RbLiMn2Cl6 in C2/c by r2SCAN+U+rVV10 -> electric field gradient V_zz at Rb -3.21 ×10²¹ V/m², (V_xx − V_yy)/V_zz at the Rb site 1, magnitude of C_Q(Rb) 10.4 MHz, max. NQR freq. (Rb) 5.99 MHz, electric field gradient V_zz at Li -0.048 ×10²¹ V/m², (V_xx − V_yy)/V_zz at the Li site 0.95
tetragonal NiRh₂Zn₄ in I4/mmm, #139 by r2SCAN -> interband contribution to ε_2 at 0.5 eV 38, interband contribution to ε_2 at 0.75 eV 24, interband contribution to ε_2 at 1 eV 38, interband contribution to ε_2 at 1.25 eV 34, interband contribution to ε_2 at 1.5 eV 32, interband contribution to ε_2 at 2 eV 19
monoclinic Y₃Zn₄In₂ in C2/m, #12 by r2SCAN -> electric field gradient V_zz at In 10.1 ×10²¹ V/m², (V_xx − V_yy)/V_zz at the In site 0.02, magnitude of C_Q(In) 189 MHz, max. NQR freq. (In) 31.6 MHz
anatase TiO2 in I41/amd by TPSS -> calculated minimum direct energy gap 2.513 eV; vs measured: smallest direct gap 3.98 eV (anatase, experiment quoted from earlier work)
tetragonal BaHgBiH in P4/nmm, #129 by LDA (remark: without LO-TO splitting) -> maximum zone-center phonon frequency (no LO-TO splitting) 672 cm^-1
V2FePtN in P4/mmm by r2SCAN -> V 3d projected DOS at the Fermi level (states/eV per V atom) 1.11, Fe 3d projected DOS at the Fermi level (states/eV per Fe atom) 0.82, Pt 5d projected DOS at the Fermi level (states/eV per Pt atom) 0.29, N 2p projected DOS at the Fermi level (states/eV per N atom) 0.070
hexagonal KScO₂ in P6₃/mmc, #194 by r2SCAN -> heat of formation -3.02 eV/atom
orthorhombic Cu₂CdGeS₄, V_Cu center by r2SCAN with HSE06 band edges -> charge-state transition level (-1/0) referenced to the VBM 0.09 eV, charge-state transition level (-1/0) under the CBM 1.59 eV
tetragonal Cd₂SnGeAs₄ in I4̄, #82, p-type transport by r2SCAN with spin–orbit coupling (remark: The undoped crystal's own electrons and holes change the coefficient by 10 μV/K or more up to 10¹⁸ per cm³ at 300 K, up to 10¹⁹ at 600 K and up to 10²⁰ at 900 K, and the second set's often at heavier doping and lower temperature too. Those values, of which some even have their sign reversed, hang on the gap, and on giving electrons and holes the same relaxation time. r2SCAN usually makes a gap too narrow. HSE06 gives these bands a gap of 0.39 eV) -> peak relaxation-time-normalized power factor at 300 K with S at least 100 μV K⁻¹ in absolute value 6.2 ×10¹⁰ W/(m K² s), peak relaxation-time-normalized power factor at 600 K with S at least 100 μV K⁻¹ in absolute value 26 ×10¹⁰ W/(m K² s)
La2Cu3Si in Fmmm by r2SCAN -> bandwidth of hyperbolic dispersion 0.00 eV, avg. Im ε_inter for λ from 800 to 2500 nm 41
cubic MoSI in F4̄3m, #216, 600 K by r2SCAN -> 50% thermal conductivity accumulation frequency 49 cm^-1, 90% thermal conductivity accumulation frequency 85 cm^-1
monoclinic Ba₂PtZn₂ in C2/m, #12 by r2SCAN -> heat of formation -0.51 eV/atom
triclinic BaSb₂F₁₂ in P1̄, #2 by r2SCAN+rVV10 -> elastic constant C44 20.8 GPa, elastic constant C55 16.3 GPa, elastic constant C66 20.4 GPa, elastic constant C14 -3.5 GPa, elastic constant C15 5.4 GPa, elastic constant C16 -5.6 GPa
monoclinic AlSe₂ in C2/m, #12 by r2SCAN -> r2SCAN-calculated gap in the absence of spin-orbit effects 1.22 eV
cubic LiPtAl₂ in Fm3̄m, #225 by r2SCAN -> modulus of rigidity (G) 70 GPa, Young's modulus E 180 GPa
trigonal RhAuSn₂ in P3̄m1, #164 by MACE-MPA-0 (machine-learned potential) -> mean atomic volume 21.3 Å³ per atom
monoclinic Sc₄Ta₂In₃N₃ in C2/c, #15 by r2SCAN -> unscreened plasma frequency 2.89 eV, Fermi velocity v_F (rms) 4.69 ×10⁵ m/s, ρλ 29.7 ×10⁻¹⁶ Ω m², smallest intraband plasma frequency 1.21 eV, Drude plasma energy (maximum over directions) 3.50 eV, ρ × λ (best axis) 20.6 ×10⁻¹⁶ Ω m²
a-Ge₄₄Se₃₀Si₂₆ by r2SCAN+rVV10 (remark: a learned potential made the glass) -> harmonic phonon specific heat at 500 K 0.382 J g⁻¹ K⁻¹, harmonic phonon specific heat at 600 K 0.386 J g⁻¹ K⁻¹
tetragonal CaCoGa₆ in P4/mmm, #123 by r2SCAN -> product of resistivity and electron mean free path along the least favourable axis 19.1 ×10⁻¹⁶ Ω m²
tetragonal Rb₂PdH₄ in I4/mmm, #139 by SCAN (remark: doubtful) -> hole effective mass m_h* harmonically averaged over directions 7.390 m₀
trigonal CsYGeBr₆ in P312, #149 by r2SCAN+rVV10 -> average electron effective mass 2.30 m₀
hexagonal CaPtH₆ in P6₃mc, #186 by HSE06 -> calculated lowest direct bandgap 5.12 eV
monoclinic Y₃Ni₄Ga₂ in C2/m, #12 by r2SCAN -> C_abs/V of a small sphere in water (400–700 nm) 20 μm²/μm³, C_abs/V of a small sphere in water (700–1350 nm) 5.9 μm²/μm³
tetragonal TmCu₂Si₂ in I4/mmm, #139, (101) face by r2SCAN -> vacuum work function 3.30 eV
monoclinic Y₃Ir₂Ge₄ in C2/m, #12 by r2SCAN -> product of resistivity and electron mean free path along the least favourable axis 58.4 ×10⁻¹⁶ Ω m²
a-Se₄₄Sb₃₄As₂₂ by r2SCAN+rVV10 (remark: a learned potential made the glass) -> average BEC of As 0.05 e, average BEC of Sb 2.67 e, average BEC of Se -2.09 e
monoclinic HfZrSeO₅ in Pm, #6, uniaxial [010] strain of -1% by HSE06+D3 -> a-axis lattice constant 4.052 angstrom, b lattice parameter 3.242 angstrom, c lattice constant 8.162 angstrom, ρ 6.664 g/cm^3, average distance from each atom to its closest neighbor 1.908 angstrom, minimum first-shell coordination distance d_min of Hf 2.130 angstrom
rhombohedral SnHfO₃ in R3m, #160 by PBEsol -> lowest optical phonon frequency at Γ (imaginary shown as negative) 123.0 cm^-1, mean clamped-ion dielectric constant 5.821, direction-averaged lattice contribution to the thermal conductivity at 300 K 5.010 W/m-K, phonon thermal conductivity perpendicular to the c-axis at 300 K 5.524 W/m-K, κ_L along the c axis at 300 K 3.982 W/m-K, mean phonon thermal conductivity κ_ph at 300 K, excluding phonon-isotope scattering 5.044 W/m-K
tetragonal CuB₂O₄ in I4̄2d, #122 by r2SCAN -> average on-site IFC (Cu) 232 N/m, average on-site IFC (B) 514 N/m, average on-site IFC (O) 418 N/m
orthorhombic Zr₂Se₃S in Pmn2₁, #31 by r2SCAN+rVV10 -> number of 4d electrons per zirconium atom in filled states 2.6, number of 4p electrons per selenium atom in filled states 4.5, selenium 4p band centre (filled states only, valence band top at zero) -2.33 eV, number of 3p electrons per sulfur atom in filled states 4.6, sulfur 3p band centre (filled states only, valence band top at zero) -2.91 eV
orthorhombic HfZrV₄ in F222, #22 by r2SCAN -> elastic constant C11 186 GPa, elastic constant C12 100 GPa, elastic constant C13 100 GPa, elastic constant C22 170 GPa, elastic constant C23 58.2 GPa, elastic constant C33 169 GPa
monoclinic Sr₂GeO₄ in P2₁/c, #14, F_O center, reduced coordinates (0.14, 0.17, 0.14), position 4e by r2SCAN with HSE06 band edges -> ZPL for capture of a valence-band hole (initial charge state -1) 3.38 eV, structural relaxation energy after a defect of charge -1 captures a hole 1.43 eV, mean phonon energy ħω for hole capture at q = -1 49 meV, Huang–Rhys factor (lower bound) for hole capture in the -1 charge state 29.1, classical activation energy for non-radiative capture of a hole by the defect with charge -1 0.66 eV, emission peak energy for radiative hole capture in charge state -1 1.95 eV